Task: estimate the r²SCAN result for BaReH9 (Cmcm) (remark: without LO-TO splitting).
Answer: maximum zone-center phonon frequency (no LO-TO splitting) 2136 cm⁻¹
In the lab, BaReH9 (P63/mmc) shows a highest zone-centre phonon of 1991 cm⁻¹ (powder, Raman spectroscopy).